Crystal; Symmetry; Functional; Result; measured
LiPbVO₄; Fdd2, No. 43; r2SCAN; energy of formation -2.2 eV/atom; -
Zn₂TaN₃; Cmc2₁, No. 36; HSE06+D3; calculated band gap 3.6 eV; Zn2TaN3 (alloy, P63mc): band gap = 2.4 eV (film, UV-Vis absorption)
Mg₂TaCu₃P₄; P4̄2m, No. 111; LDA; volume 18 Å³/atom; -
LiFeS₂; I4̄2d, No. 122; r2SCAN+rVV10; volume 19 Å³/atom; -